DFT results

compound  space group  case  method  volume [Å3/atom]  experiment
TbMg3  Fm-3m  -  DFT (r2SCAN)  24.3  volume = 24.27 Å³/atom (diffraction)
AlCu2Ti  P4mm, no. 99  -  PET-OMAD-S (machine-learned potential)  13.4  AlCu2Ti (Fm-3m): volume = 13.66 Å³/atom (diffraction)
Ta2CAs  P6_3/mmc, no. 194  -  DFT (r2SCAN)  14.2  -
AlBAs2  P-4m2, no. 115  -1% biaxial strain parallel to (001)  PBE+D3(BJ)  17.8  -
MnLiSb  P4/nmm, no. 129  -  r²SCAN+rVV10  20.6  -
Ba2CoO3(O2)  Cmcm  -  r²SCAN+U  15.0  -
CaTaO2N  P1  -  hybrid DFT (HSE06)  13.2  -
LaB2  P6/mmm, no. 191  -  DFT (r2SCAN)  13.8  -
Sr2PdSe3  Immm  -  DFT (PBEsol)  26.3  -
Ag2Mg2CaGe3  P-4m2, no. 115  -  DFT (r2SCAN)  20.7  -
Y2O4  C2/m, no. 12  -  r²SCAN+rVV10  12.7  Y2O4 (P21/c): volume = 17.16 Å³/atom (diffraction)
KSe3Br  R3m  -  DFT (PBE)  36.6  -